Calculated properties

Formula	Symmetry	Case	Functional	Result	experiment
fluorite-type strontium chloride (SrCl2)	Fm-3m	-	PBEsol	softest optical mode frequency at q = 0 (negative if unstable) 140.7 cm⁻¹; coefficient of linear expansion at room temperature averaged over the three principal axes 23.35 ppm/K; average Grüneisen parameter at room temperature 1.842; C_P(T = 300 K) 74.79 J/(mol K); absolute entropy at 298.15 K 114.24 J/(mol K)	linear thermal expansion coefficient 20.8 10⁻⁶/K (273 K, constant term of fitted polynomial, slightly extrapolated to 0 °C, X-ray diffraction), heat capacity 75.6 J/(mol K) (298.15 K, evaluated compilation), standard entropy 117.15 J/(mol K) (298 K)
Al2PAs	P3m1	-	PBEsol	absolute entropy at 298.15 K 98.88 J/(mol K)	-
Li2BiInS4	C2/c	-	r²SCAN, harmonic	ratio of upper to lower edge energy of the lowest-energy phonon gap with the r2SCAN meta-GGA (taken as 1 if gapless) 1; zero-point energy E_ZP from r2SCAN phonons 31.6 meV per atom; vibrational entropy S_vib at 298 K (r2SCAN) 272.0 J/(mol K)	-
AuCu3-type YTl3	-	-	r²SCAN, quasi-harmonic to first order, at constant pressure, with the electrons' part, if any	C_p(300 K) from r2SCAN 104.4 J/(mol K)	-
LaB2C2	I4/mcm	-	r²SCAN, quasi-harmonic to first order, at constant pressure	C_p(300 K) from r2SCAN 73.0 J/(mol K)	-
AlB2-type niobium diboride (NbB2)	P6/mmm	-	PET-OMAD-S (machine-learned potential)	coefficient of linear expansion at room temperature averaged over the three principal axes 8.259 ppm/K; average Grüneisen parameter at room temperature 2.049; C_P(T = 300 K) 50.67 J/(mol K); absolute entropy at 298.15 K 40.68 J/(mol K)	linear thermal expansion coefficient 8 10⁻⁶/K (300 to 1300 K), heat capacity 48 J/(mol K) (hexagonal), standard entropy 39 J/(mol K) (298 K)
NbSbO4F2	P1	-	PET-OMAD, quasi-harmonic to first order, at constant pressure, on a structure that the potential relaxed and DFT didn't	heat capacity at constant pressure at 300 K by a learned potential 156.8 J/(mol K)	-
BeZnSe2	P-4m2	-	PBEsol	coefficient of linear expansion at room temperature averaged over the three principal axes 7.312 ppm/K; average Grüneisen parameter at room temperature 0.856; C_P(T = 300 K) 88.04 J/(mol K); absolute entropy at 298.15 K 115.36 J/(mol K)	-
AlB2-type zirconium diboride (ZrB2)	-	at 2.5 GPa	PBEsol	absolute entropy at 298.15 K 34.68 J/(mol K)	ZrB2 (P6/mmm) at ambient pressure: standard entropy 35.9 J/(mol K) (298 K)
Y2ZnCu	Fm-3m	-	PBEsol	coefficient of linear expansion at room temperature averaged over the three principal axes 13.08 ppm/K; average Grüneisen parameter at room temperature 1.426; C_P(T = 300 K) 101.32 J/(mol K); absolute entropy at 298.15 K 173.20 J/(mol K)	-
HfOsGe	Pnma	element: Ge	a learned potential, harmonic, at constant volume, on a structure that the potential relaxed and DFT didn't	lattice specific heat C_v at 298 K (harmonic phonons, ML potential) 70.5 J/(mol K)	-
CoTi2S4	Fd-3m	double counting: fixed, kelvin: 600	PBEsol+DMFT at 600 K with a fixed double counting	magnetic-ion PDOS normalized to the total DOS at the poorer DMFT gap edge (0 when the gap is absent or determined by a wide band) 0.0 %; electronic heat capacity coefficient by DMFT 64.4 mJ/(mol K²)	-
MnB2O4	I-4	-	PET-OMat, quasi-harmonic to first order, at constant pressure, on a structure that the potential relaxed and DFT didn't	heat capacity at constant pressure at 300 K by a learned potential 101.5 J/(mol K)	-
antiperovskite Sr3NSb	Pm-3m	-	PBEsol	coefficient of linear expansion at room temperature averaged over the three principal axes 12.99 ppm/K; average Grüneisen parameter at room temperature 1.362; C_P(T = 300 K) 119.60 J/(mol K); absolute entropy at 298.15 K 196.15 J/(mol K)	-
theta-Al2Cu	-	at 6 GPa	PBEsol	absolute entropy at 298.15 K 78.39 J/(mol K)	-
Na3InP2	P2_1/c	-	r²SCAN, quasi-harmonic to first order, at constant pressure, with the electrons' part, if any	C_p(300 K) from r2SCAN 144.6 J/(mol K)	-
RbAlGe2O6	Cmcm	-	PBEsol, harmonic	ratio of upper to lower edge frequency of the lowest phonon band gap (PBEsol, 1 if no gap) 1.06; PBEsol zero-point energy 74.1 meV per atom; vibrational contribution to the entropy at T = 298 K from DFT-PBEsol 178 J/(mol K)	-
NaLuO2	R-3m	element: Na	PBEsol, harmonic	ratio of upper to lower edge frequency of the lowest phonon band gap (PBEsol, 1 if no gap) 1; PBEsol zero-point energy 51.3 meV per atom; vibrational contribution to the entropy at T = 298 K from DFT-PBEsol 94.4 J/(mol K); normalized first moment of the Na partial phonon DOS (PBEsol) 191 cm⁻¹; mean force constant of Na (PBEsol) 53 N/m; Na RMS thermal displacement per Cartesian direction at 0 K from PBEsol 0.0643 angstrom	-
YSc3Sb4	Pm-3m	-	PBEsol	coefficient of linear expansion at room temperature averaged over the three principal axes 11.11 ppm/K; average Grüneisen parameter at room temperature 1.490; C_P(T = 300 K) 193.52 J/(mol K); absolute entropy at 298.15 K 291.20 J/(mol K)	-
BaNbO3F	Cmc2_1	-	PBEsol, harmonic	ratio of upper to lower edge frequency of the lowest phonon band gap (PBEsol, 1 if no gap) 1.01; PBEsol zero-point energy 56.9 meV per atom; vibrational contribution to the entropy at T = 298 K from DFT-PBEsol 145.2 J/(mol K)	-
zinc telluride (ZnTe)	-	at 4.5 GPa	PET-OMAD-S (machine-learned potential)	coefficient of linear expansion at room temperature averaged over the three principal axes 3.251 ppm/K; average Grüneisen parameter at room temperature 0.451; C_P(T = 300 K) 47.60 J/(mol K); absolute entropy at 298.15 K 79.26 J/(mol K)	ZnTe (cubic, F-43m) at ambient pressure: linear thermal expansion coefficient 8.4 10⁻⁶/K (single crystal); ZnTe (sphalerite, F-43m) at ambient pressure: heat capacity 51 J/(mol K) (298 K); ZnTe (zincblende, F-43m) at ambient pressure: Grüneisen parameter 0.07 (low-temperature limit, from thermal expansion), standard entropy 77.8 J/(mol K) (298 K)
MgAgSb	F-43m	-	PBEsol	softest optical mode frequency at q = 0 (negative if unstable) 137.6 cm⁻¹; coefficient of linear expansion at room temperature averaged over the three principal axes 16.13 ppm/K; average Grüneisen parameter at room temperature 1.840; C_P(T = 300 K) 74.25 J/(mol K); absolute entropy at 298.15 K 118.95 J/(mol K)	linear thermal expansion coefficient 21 10⁻⁶/K (300 to 693 K, high-temperature powder X-ray diffraction)
trinickel boride (Ni3B)	Pnma	-	r²SCAN, harmonic, at constant volume	C_v (r2SCAN, harmonic, T = 298 K) 83.2 J/(mol K)	heat capacity 89.6 J/(mol K) (298 K)
BaSr3S4	Pm-3m	-	PET-OMAD-S (machine-learned potential)	coefficient of linear expansion at room temperature averaged over the three principal axes 13.88 ppm/K; average Grüneisen parameter at room temperature 1.468; C_P(T = 300 K) 194.00 J/(mol K); absolute entropy at 298.15 K 291.52 J/(mol K)	-
perovskite-type YRh3B	Pm-3m	-	PBEsol	softest optical mode frequency at q = 0 (negative if unstable) 115.3 cm⁻¹; coefficient of linear expansion at room temperature averaged over the three principal axes 7.450 ppm/K; average Grüneisen parameter at room temperature 1.770; C_P(T = 300 K) 111.50 J/(mol K); absolute entropy at 298.15 K 144.15 J/(mol K)	-
NiPdSb2	P-3m1	element: Sb	r²SCAN+rVV10, harmonic, at constant volume	C_v (r2SCAN, harmonic, T = 298 K) 95.6 J/(mol K)	-
K2Pb2Se3	R3	-	a learned potential, harmonic, on a structure that the potential relaxed and DFT didn't	ω_upper/ω_lower of the lowest phonon gap (MLIP, 1 if none) 1; MLIP zero-point energy E_ZPE 18.4 meV per atom; MLIP vibrational entropy S_vib at 298 K 329.0 J/(mol K)	-
ScGaN2	Cm	-	PBEsol	coefficient of linear expansion at room temperature averaged over the three principal axes 5.518 ppm/K; average Grüneisen parameter at room temperature 0.975; C_P(T = 300 K) 74.60 J/(mol K); absolute entropy at 298.15 K 68.24 J/(mol K)	-
CsCl-type ZrRu	-	-	PBE	coefficient of linear expansion at room temperature averaged over the three principal axes 6.996 ppm/K; average Grüneisen parameter at room temperature 1.691; C_P(T = 300 K) 48.22 J/(mol K); absolute entropy at 298.15 K 65.18 J/(mol K)	-
tetra-auricupride (AuCu)	-	-	PET-OMAD-S (machine-learned potential)	softest optical mode frequency at q = 0 (negative if unstable) 145.4 cm⁻¹; coefficient of linear expansion at room temperature averaged over the three principal axes 16.95 ppm/K; average Grüneisen parameter at room temperature 2.771; C_P(T = 300 K) 50.32 J/(mol K); absolute entropy at 298.15 K 81.38 J/(mol K)	AuCu (phase not stated): standard entropy 19.1 cal/(mol K) (298.15 K); Cu0.5Au0.5 (alloy, Fm-3m): heat capacity 24.66 J/(mol K) (298.15 K, isothermal calorimetry); AuCu (ordered, face-centred tetragonal, P4/mmm): linear thermal expansion coefficient 13.3 10⁻⁶/K (293 K)
Sr3CaPt2	P-4m2	-	PBEsol, harmonic	ratio of upper to lower edge frequency of the lowest phonon band gap (PBEsol, 1 if no gap) 1; PBEsol zero-point energy 18.5 meV per atom; vibrational contribution to the entropy at T = 298 K from DFT-PBEsol 276.0 J/(mol K); PBEsol harmonic phonon heat capacity C_V at 298 K 146.4 J/(mol K)	-
KB2F7	P21/c	temperature: 300	PET-MAD, anharmonic (SCPH), at 300 K, on a structure that the potential relaxed and DFT didn't	S_vib (300 K, SCPH, MLIP) 233 J/(mol K)	-